First-principles data

At the r2SCAN+U ΔSCF, scaled to measurement level, LuCuO2 (R-3m, No. 166) shows an estimated position of the lowest-energy 4f–5d absorption of trivalent cerium of 2.52 eV.
According to PBEsol ΔSCF, scaled to measurement, Sr3YScO6 (R-3c, No. 167) has an estimated position of the lowest-energy 4f–5d absorption of trivalent cerium of 2.00 eV.
At the r2SCAN+U ΔSCF, scaled to measurement level, CaMg2N2 (P-3m1, No. 164) shows an estimated position of the lowest-energy 4f–5d absorption of trivalent cerium of 1.82 eV.
According to r2SCAN+U ΔSCF, scaled to measurement, Sr3SiO5 (P4/ncc, No. 130) has an estimated position of the lowest-energy 4f–5d absorption of trivalent cerium of 2.94 eV.